Simulation summary

AlGa₃Sb₂As₂ (space group Amm2) | r²SCAN | average bond length from As to its 4 closest atoms: 2.501 angstrom
alpha-neodymium metaborate, B self-interstitial | HSE (remark: further charges may be stable; 4f levels left out) | (+3/+1) CTL below the CBM: 4.47 eV | (+1/-1) CTL below the CBM: 3.05 eV | (-1/-2) CTL below the CBM: 1.25 eV | (-2/-3) CTL below the CBM: 1.16 eV
CuMgInF6 (space group P42nm) | r²SCAN | interband ε2 at 3 eV: 0.01 | interband ε2 at 5 eV: 0.08
MoZrV2Se8 (space group P2/m), at 1 GPa | HSE06+D3(BJ) | calculated energy band gap: 0.0 eV
hexagonal close-packed lithium metal | GGA-PBEsol | atomic volume: 20 Å³/atom; vs experiment: volume = 21.34 Å³/atom (78 K, diffraction)
Sb₂P₆TeO₂₃ (space group R3̄) | r²SCAN+rVV10 | magnetic moment per atom: 0.0 Bohr magnetons per atom
Ba₃As₄ (space group Fdd2) | r²SCAN+rVV10 | E_form: -1.2 eV/atom
RhNa₂H₂F₈ (space group C2/m) | r²SCAN | zz component of the H electric-field-gradient tensor in its principal axis system: 3.09 ×10²¹ V/m² | asymmetry parameter η of the H EFG tensor: 0.00 | magnitude of the H quadrupole coupling constant: 0.213 MHz | H NQR frequency ν_NQR (highest line): 0.160 MHz
MnZnS₂ (space group P3m1) | r²SCAN | single-crystal elastic constant C11: 100 GPa | single-crystal elastic constant C12: 50.0 GPa | single-crystal elastic constant C13: 47.5 GPa | single-crystal elastic constant C33: 127 GPa | single-crystal elastic constant C44: 20.8 GPa | single-crystal elastic constant C14: -0.5 GPa
La2Ag3Al (space group Cm) | r²SCAN | interband ε2 at 0.5 eV: 110 | interband ε2 at 0.75 eV: 65 | interband ε2 at 1 eV: 42 | interband ε2 at 1.25 eV: 28 | interband ε2 at 1.5 eV: 21 | interband ε2 at 2 eV: 15
LaHICl (space group P6₃mc) | HSE | calculated energy band gap: 4.5 eV
MgRbH₂F (space group P4/mmm) | r²SCAN | in-plane (ab) hole effective mass: 0.56 m₀ | hole effective mass along the c axis: 1.9 m₀
NbYbSr₂O₆ (space group P2₁/c) | HSE06+D3 | calculated energy band gap: 5.0 eV
Ba₃Si₂B₆O₁₆ (space group P1̄), at a temperature of 300 K | r²SCAN | frequency at 50% cumulative lattice thermal conductivity: 63 cm-1 | frequency at 90% cumulative lattice thermal conductivity: 308 cm-1
Zn₃PbS₄ (space group P4̄3m) | MACE-MPA-0+D3(BJ) (machine-learned potential) (remark: without LO-TO splitting) | highest optical phonon frequency at Γ: 298 cm-1
LaHS (space group P6₃/mmc) | r²SCAN | E_form: -1.9 eV/atom
TcYO₄Br (space group C2/m) | r²SCAN | convex hull distance ΔE_hull: 27 meV atom⁻¹ | crystal binding energy relative to isolated atoms: 5.51 eV/atom | ρ: 4.48 g/cc
Mo8Mn (space group I4/mmm) | r²SCAN | number of 4d electrons per molybdenum atom in filled states: 5.2 | normalized first moment of the occupied Mo 4d projected density of states about EF: -2.71 eV | number of 3d electrons per manganese atom in filled states: 5.6 | normalized first moment of the occupied Mn 3d projected density of states about EF: -2.54 eV
TiHf₂ScP₄ (space group P2/m) | r²SCAN | E_form: -1.4 eV/atom
AuAgMgY (space group F4̄3m) | r²SCAN (remark: metallic, and in good metals electrons carry most of the heat) | B/G: 4.02 | longitudinal sound velocity: 3.62 km/s | transverse elastic wave velocity vt: 1.56 km/s | Debye velocity: 1.77 km/s | Debye temperature TD: 192 K | minimum lattice contribution to the thermal conductivity: 0.50 W m-1 K-1
Sc₂YN₃(100) surface (space group Pmmn), 8.1 Å slab | GGA-PBEsol | work function: 2.9 eV
C10H4Br2N4S4 (space group P21/c), at 4 GPa | r²SCAN+D3(BJ) | lowest Γ-point phonon frequency excluding acoustic modes (imaginary reported as negative): 41.88 cm-1
MgHf2O5 (space group Cmcm), F on O's site, site 8f at 0 0.05 0.11, in the growth that favours it most | r²SCAN with HSE06 band edges | formation energy at the VBM for charge state +1: -4.20 eV | formation energy at the VBM for charge state -1: 7.31 eV
cassiterite (stannic oxide), complex of Sn-site Nb and an O vacancy defect | HSE | E_bind (positive = bound) for Fermi energy at the valence band edge: -0.56 eV | E_bind (positive = bound) for Fermi energy at mid-gap: -0.56 eV | E_bind (positive = bound) for Fermi energy at the conduction band edge: -0.23 eV | E_bind (positive = bound) for neutral defects: -0.23 eV